Calculated properties

trigonal SbTe2 (P-3m1, trigonal); vdW-DF-cx; volume 31.1 Å³/atom
orthorhombic MgRh3B (Amm2, orthorhombic); r2SCAN meta-GGA; volume 13.2 Å³/atom
triclinic Tl3Co2Br8 (P-1, triclinic); r2SCAN+U+rVV10; volume 32.2 Å³/atom
AuVTe4 (P21/c); r2SCAN+rVV10; volume 26.0 Å³/atom
rhombohedral Zr2PdAl3 (R-3m, rhombohedral), +3% [1-100] uniaxial strain; r2SCAN-L; volume 17.6 Å³/atom
K2AmTe3O12 (R-3m); r2SCAN meta-GGA; volume 16.1 Å³/atom
tetragonal Zn2GeO4 (zinc germanate) (I-42d, tetragonal); r2SCAN meta-GGA; volume 12.0 Å³/atom [observed: Zn2GeO4 (R-3): volume 13.41 Å³/atom (diffraction)]
monoclinic RbHg5Br11 (C2/m, monoclinic); r2SCAN+rVV10; volume 31.6 Å³/atom
monoclinic Ra2ErPaO6 (C2/m, monoclinic); r2SCAN+rVV10; volume 16.9 Å³/atom
hexagonal ordered Cs2.5Li0.5Sb (P63/mmc, hexagonal); r2SCAN+rVV10; volume 49.5 Å³/atom
orthorhombic AgCuAl2 (Cmme, orthorhombic); r2SCAN meta-GGA; volume 14.8 Å³/atom
cubic Fe6CoGe (Fm-3m, cubic); r2SCAN meta-GGA; volume 12.0 Å³/atom
tetragonal CaRuAs2 (P4/nmm, tetragonal); r2SCAN meta-GGA; volume 20.4 Å³/atom
SrIn2GeO6 (Fdd2); r2SCAN meta-GGA; volume 13.6 Å³/atom
Al3Se2S2 (C2/m); HSEsol; volume 18.5 Å³/atom
monoclinic CrTi4Te8 (C2/m, monoclinic); r2SCAN+rVV10; volume 25.9 Å³/atom